Computed values

Within r²SCAN+rVV10, amorphous BC (mass density 2.099 g cm⁻³) (remark: a learned potential made the glass) is found to have a k_min(300 K) in the Cahill-Pohl model of 1.8 W/(m K), a Cahill-Pohl minimum thermal conductivity at high temperature of 3.2 W/(m K), a longitudinal wave velocity of 11.7 km s⁻¹ and a shear wave speed of 6.61 km s⁻¹.

Within r2SCAN, Co2MnS4 (Fd-3m) is found to have a vibrational free energy at 50 K of 50 meV per atom, a vibrational free energy at 100 K of 48 meV per atom, a vibrational free energy at 200 K of 38 meV per atom, a vibrational free energy at 298 K of 19 meV per atom, a vibrational free energy at 600 K of -79 meV per atom and a vibrational free energy at 1000 K of -266 meV per atom.

T′-PdLa2O4 (I4/mmm) was studied in r2SCAN, where its imaginary part of the dielectric constant due to interband transitions at 0.5 eV equals 0.07, its imaginary part of the dielectric constant due to interband transitions at 0.75 eV equals 0.04, its imaginary part of the dielectric constant due to interband transitions at 1 eV equals 0.19, its imaginary part of the dielectric constant due to interband transitions at 1.25 eV equals 0.85, its imaginary part of the dielectric constant due to interband transitions at 1.5 eV equals 2.0 and its imaginary part of the dielectric constant due to interband transitions at 2 eV equals 0.92.

Pb3Zn2Te5 (I-4m2) was studied in HSE06, where its mass density equals 5.886 g/cc, its average nearest-neighbor distance equals 2.877 Å, its a-axis length equals 4.621 Å, its unit-cell edge length c equals 36.74 Å and its mean bond length between the Pb site and its 4 nearest neighbours equals 3.132 Å.

Within r2SCAN, the Cd2SeTe(110)–LuB2 interface is found to have an interfacial energy of 0.43 J m-2.

cubic In4SbAs3 (P-43m) was studied in r²SCAN+rVV10, where its V/N equals 29.7 Å3/atom.

Within r2SCAN, cubic AlCu (Pm-3m) is found to have a reflectivity (450 nm) of 78 %, a reflectivity (550 nm) of 78 %, a reflectivity (633 nm) of 75 % and a reflectivity (650 nm) of 75 %.

hexagonal Ir3SrGe2 (P6/mmm) was studied in r2SCAN, where its unscreened free-carrier plasma energy ħω_p equals 5.71 eV, its smallest principal Drude plasma energy ħω_p equals 3.16 eV, its lowest-energy plasmon equals 17.33 eV, its Q_LSP (−ε′/ε″) at 633 nm equals 0.32, its solar absorptance α_s (opaque) equals 37 % and its T_lum (film thickness 10 nm) equals 30 %.

Within r²SCAN+rVV10, Cmcm NiB(111) on P-3m1 Pr2O2S(01-11) is found to have a smallest cross-interface atomic separation of 1.43 Å and an interface dipole of 1.94 eV.

Within r2SCAN, Fe migration by the interstitial mechanism in Si2N2O (orthorhombic, charge 0, unpaired electrons: 2) (remark: this method missed its lab check) is found to have an activation energy for migration along [0 0 1] of 0.48 eV.

In experiments on BaV(AsO4)2 (P21/c), the volume is 13.99 Å³/atom (diffraction). BaV(AsO4)2 (C2/m) was studied in r²SCAN+U, where its V/N equals 14.4 Å3/atom.

Within r2SCAN, an isolated Zr solute atom in L12 Al3Ti (remark: it replaces Ti; with a chemical potential of -1.63 eV for the replaced atom) is found to have a heat of solution ΔH_sol from the pure element of -1.89 eV.

Within r²SCAN and r²SCAN+rVV10, trigonal Mg2TeSe (P3m1) is found to have a static ε_r of 7.2.

Within TASK, cubic AlRhZrSr (F-43m) is found to have a theoretical band gap E_g of 0.80 eV.

Within r²SCAN + SOC, conduction electrons in monoclinic ZnSiP (C2/m) (remark: The undoped crystal's own electrons and holes change the coefficient by 10 μV/K or more up to 10¹⁹ per cm³ at 300 K, up to 10¹⁹ at 600 K and up to 10²⁰ at 900 K, and the second set's often at heavier doping and lower temperature too. Those values hang on the overlap, and on giving electrons and holes the same relaxation time. r2SCAN can close a real gap. HSE06 gives these bands a gap of 0.37 eV) is found to have a peak thermoelectric power factor per relaxation time at room temperature of 18 ×10¹⁰ W/(m K² s), a peak thermoelectric power factor per relaxation time at 600 K of 53 ×10¹⁰ W/(m K² s) and a peak thermoelectric power factor per relaxation time at 900 K of 90 ×10¹⁰ W/(m K² s).

tetragonal SnPd9Ta2 (P4/mmm) was studied in r2SCAN, where its ε′(633 nm) equals 8.0 and its absorptive part ε_2 of the complex permittivity for 633 nm light equals 38.

monoclinic PuMnRbSe3 (P21/m) was studied in r²SCAN+rVV10, where its Rb 4p PDOS per atom integrated over occupied states equals 6.0, its occupied Rb 4p band centre relative to the VBM equals -11.33 eV, its Mn 3d PDOS per atom integrated over occupied states equals 5.4, its occupied Mn 3d band centre relative to the VBM equals -3.38 eV, its Pu 6d PDOS per atom integrated over occupied states equals 2.1 and its Pu 5f PDOS per atom integrated over occupied states equals 5.3.

tetragonal Al5CuTe8 (P-42m) was studied in r²SCAN+rVV10, where its single-crystal elastic constant C11 equals 57.8 GPa, its single-crystal elastic constant C12 equals 33.4 GPa, its single-crystal elastic constant C13 equals 27.4 GPa, its single-crystal elastic constant C33 equals 57.3 GPa, its single-crystal elastic constant C44 equals 28.6 GPa and its single-crystal elastic constant C66 equals 35.1 GPa.

tetragonal CoFe6Ge (P4/mmm) was studied in r2SCAN, where its modulus of the germanium nuclear quadrupole coupling e²Qq/h equals 3.24 MHz and its frequency of the uppermost Ge NQR line equals 0.540 MHz.

Within r2SCAN, tetragonal Y2La2O (P4/mmm) is found to have a V/N of 26.9 Å3/atom.

monoclinic ZrHfSr2As4 (P2/m) was studied in r2SCAN, where its electric field gradient (EFG) V_zz at hafnium nuclei equals -4.11 ×10²¹ V/m², its hafnium electric field gradient (EFG) asymmetry parameter equals 0.13, its modulus of the hafnium nuclear quadrupole coupling e²Qq/h equals 335 MHz, its frequency of the uppermost Hf NQR line equals 71.7 MHz, its electric field gradient (EFG) V_zz at zirconium nuclei equals -1.79 ×10²¹ V/m² and its zirconium electric field gradient (EFG) asymmetry parameter equals 0.11.

monoclinic Na2Mo2O11Se2 (C2/c) was studied in r2SCAN (remark: without LO-TO splitting), where its maximum zone-center phonon frequency (no LO-TO splitting) equals 974 cm⁻¹.

cubic VRbCs2Br6 (Fm-3m) was studied in r²SCAN+U+rVV10, where its valence band effective density of states N_v at room temperature equals 4.7e+20 cm^-3, its energy separation to the next valence band of the same spin equals 0.01 eV and its energy separation between the spin-up and spin-down valence-band maxima equals 0.31 eV.

As measured, CdSe (P63mc) has a shear modulus of 15.29 GPa (polycrystal, 295 K, from pulse-echo speeds of sound), a Young's modulus of 42.17 GPa (polycrystal, 295 K, from pulse-echo speeds of sound), a C11 of 74.1 GPa, a C12 of 45.2 GPa (single crystal, 298 K), a C13 of 39.3 GPa (hexagonal, single crystal, constant electric field) and a C33 of 83.55 GPa (hexagonal, single crystal, 298 K). wurtzite CdSe (P63mc) was studied in PBEsol, where its Hill-averaged shear modulus G_H equals 14.81 GPa, its Hill Young's modulus E_H equals 40.58 GPa, its elastic modulus C11 equals 72.97 GPa, its elastic modulus C12 equals 44.55 GPa, its elastic modulus C13 equals 38.03 GPa and its elastic modulus C33 equals 82.51 GPa.

Within r2SCAN, tetragonal Cr2BiAgO8 (I-4) is found to have a minimum chromium–oxygen bond distance d_min of 1.65 Å, a minimum bismuth–oxygen bond distance d_min of 2.45 Å and a minimum silver–oxygen bond distance d_min of 2.49 Å.

Ba4Ag3Sn (Pmm2) was studied in r2SCAN, where its width of the hyperbolic frequency range equals 0.00 eV and its avg. Im ε_inter for λ from 800 to 2500 nm equals 25.

orthorhombic BFCl2 (Cmcm) (at 6 GPa) was studied in optB88-vdW (remark: without LO-TO splitting), where its maximum zone-center phonon frequency (no LO-TO splitting) equals 1187 cm⁻¹.

amorphous Ga11.2In11.2Si11.2Zn5O61.2 was studied in r²SCAN+rVV10 (remark: a learned potential made the glass), where its ρ equals 4.87 g/cc.

monoclinic Ga2InAlAs4 (Pc) (2 + 2 superlattice) was studied in HSE06, where its average distance between In and its 4 nearest neighbours equals 2.606 Å and its average distance between Al and its 4 nearest neighbours equals 2.450 Å.

Within r2SCAN, rhombohedral Al3CoTa2 (R-3m) (+0.5% uniaxial strain along [11-20]) is found to have a minimum optical phonon frequency ω_min at the Γ point (imaginary modes negative) of 111.2 cm⁻¹.

Within r²SCAN+rVV10, SiC(110) (F-43m) deposited on c-BN(110) is found to have a work of separation per unit area of 1.83 J m-2, a smallest cross-interface atomic separation of 1.62 Å and an interface dipole of -0.0892 eV.

Measurements on P (black, Cmce) find a hole mass of 0.26 m_e. Measurements on P (orthorhombic black phosphorus, Cmce) find a hole mass of 0.065 m_e (along c, 300 K, ARPES). Within r²SCAN+rVV10, orthorhombic P (Amm2) is found to have a hole mass along the b-axis of 0.43 m0, a hole effective mass along c of 0.87 m0 and an a-axis hole effective mass of 2.5 m0.